1. Ru2BiSb in Pmc21, 1 + 1 superlattice: SevenNet-0 (machine-learned potential) bulk modulus B0 120 GPa
2. YFeC2 in Amm2: HSE06 density of electronic states g(E) within roughly 0.2 eV on either side of the Fermi level 0.194 states/eV per atom, spin polarization ratio near the Fermi energy -11.20 %, largest on-site spin moment 2.075 Bohr magnetons
3. CoNiAs in P-62m: r2SCAN lattice constant a 6.032 Å, c 3.388 Å, D_calc 8.986 g/cm^3, mean NN distance 2.300 Å, shortest interatomic contact 2.260 Å
4. (100)-oriented V5Te4 surface in C2/m, terminated by Te over V: r2SCAN tensile surface stress τ averaged over in-plane directions 0.4 N/m
5. AgMg2F5 in Cmcm: HSE06 computed energy band gap 4.3 eV
6. NaIrS2 in P-3m1: PBEsol computed energy band gap 1.0 eV
7. AgInGa4Te8 in C2, at 600 K: r2SCAN+rVV10 lattice thermal conductivity along the a axis 1.2 W/m-K, lattice thermal conductivity along the b axis 1.2 W/m-K, lattice thermal conductivity along [001] 1.2 W/m-K
8. Na2CaRuO4 in Imma: r2SCAN Vzz at the Ca nucleus -3.90 ×10²¹ V/m², Ca quadrupolar asymmetry parameter ηQ 0.98, modulus of the calcium nuclear quadrupole coupling e²Qq/h 3.85 MHz, position of the highest-frequency peak in the calcium NQR spectrum 0.740 MHz, Vzz at the Ru nucleus 7.02 ×10²¹ V/m², Ru quadrupolar asymmetry parameter ηQ 0.04
9. NaZr2VF11 in C2/m: r2SCAN+U magnetic moment per atom 0.0 μ_B/atom
10. Co2IrAl3 in P4/mmm: r2SCAN bulk modulus B0 205 GPa
11. RuO2(110) contact to GaS monolayer: r2SCAN+rVV10 unrelaxed W_sep 0.345 J/m², interfacial separation d_int 2.425 Å, contact work function 5.482 eV, vacuum level shift on adding the 2D layer -0.079 eV
12. LaHfPd6 in P4/mmm: r2SCAN bulk modulus B0 147 GPa
13. Au8Ge in I4/mmm: PBEsol min. optical phonon freq. at Γ (imag. as negative) 41.98 cm-1
14. Cu3NbTeSe3 in R3m: r2SCAN in-plane (ab) hole effective mass 0.77 m_0, mh* (∥ c) 0.60 m_0
15. SrCoF4 in I41/a: r2SCAN+U energy above the ground-state hull 37 meV/atom, D_calc 4.30 g/cm^3
16. NiPt5 in C2/m: r2SCAN number of electrons in occupied 3d states per Ni atom 8.6, barycentre of the filled part of the Ni 3d band referenced to the Fermi energy -2.34 eV, number of electrons in occupied 5d states per Pt atom 9.0, barycentre of the filled part of the Pt 5d band referenced to the Fermi energy -3.49 eV
17. (061)-oriented Hf2Cu2Ga3 surface in Cmcm: r2SCAN surface formation energy 1.7 J/m²
18. Ta2PdSe6 in Cc: r2SCAN+rVV10 atomic volume 23 Å³/atom
19. BaCaFeF7 in P21/c: r2SCAN+U Vzz at the Ba nucleus 6.63 ×10²¹ V/m², Ba quadrupolar asymmetry parameter ηQ 0.48, modulus of the barium nuclear quadrupole coupling e²Qq/h 37.9 MHz, position of the highest-frequency peak in the barium NQR spectrum 19.6 MHz, Vzz at the Ca nucleus 2.51 ×10²¹ V/m², Ca quadrupolar asymmetry parameter ηQ 0.43
20. rossite (CaV2O6·4H2O): r2SCAN shortest O–H bond length 0.96 Å, shortest V–O bond length 1.63 Å, shortest Ca–O bond length 2.39 Å
21. TaVMn2Ir2Al2 in P-4m2: vdW-DF-cx density of electronic states g(E) within roughly 0.4 eV on either side of the Fermi level 0.320 states/eV per atom
22. La2CoSn in R3m, -0.8% biaxial strain in the (11-20) plane: r2SCAN density of electronic states g(E) within roughly 0.2 eV on either side of the Fermi level 0.889 states/eV per atom, mean Fermi velocity ⟨vF⟩ 2.375 10⁵ m/s, E_strain 0.475 meV/atom, average in-plane stress (σxx + σyy)/2 (tensile > 0) -0.427 GPa
23. Rb2SnCl4F2 in C2/m: r2SCAN+rVV10 ΔHf -2.2 eV atom⁻¹
24. Ag2HgSiSe3S in Cm: r2SCAN+rVV10 shifted to the HSE06 gap computed onset–gap separation (E_onset − E_gap) 0.14 eV, direct absorption onset at α = 10 μm⁻¹ 2.40 eV, direct contribution to the absorption coefficient at 589 nm 6.9 per μm, ideal solar cell efficiency η (thickness L = 0.5 μm, direct absorption) 27.8 %
25. Ta3Ru in Immm: r2SCAN elastic modulus c11 378 GPa, elastic modulus c12 180 GPa, elastic modulus c13 171 GPa, elastic modulus c22 375 GPa, elastic modulus c23 178 GPa, elastic modulus c33 340 GPa
26. CaAl2S4 in R-3m, +4.5% shear strain between [1-100] and [0001]: rVV10 min. optical phonon freq. at Γ (imag. as negative) 53.09 cm-1
27. LaRh2Al2 in I4/mmm: r2SCAN reflectivity at 450 nm 57 %, reflectivity at 550 nm 55 %, reflectivity at 633 nm 52 %, reflectivity at 650 nm 52 %
28. Rb6AlAs3 in P21/m: r2SCAN+rVV10 valence-band hole effective mass at an angle of 7° to the reciprocal axis c* 1.2 m_0, mh* along b 2.3 m_0, hole effective mass at 7 degrees from the crystallographic a direction 2.7 m_0
29. scheelite-type YVO4 in I41/a: r2SCAN bulk modulus B0 155 GPa [experiment: bulk modulus 138 GPa (powder, high-pressure XRD)]
30. Ru(0001) contact to BiOBr monolayer: r2SCAN+rVV10 with HSE06 band edges (remark: this method failed a lab check: a barrier's change between two contacts, against spectra) p-SBH 3.61 eV
31. CsK2CoO2 in I4/mmm: r2SCAN with spin–orbit coupling orbital magnetic moment of cobalt with spins along [110] 0.064 Bohr magnetons
32. CaLu2O4 in Pnma, at 300 K: r2SCAN ω at 50% κph accumulation (100 nm grains) 80 cm-1, ω at 90% κph accumulation (100 nm grains) 211 cm-1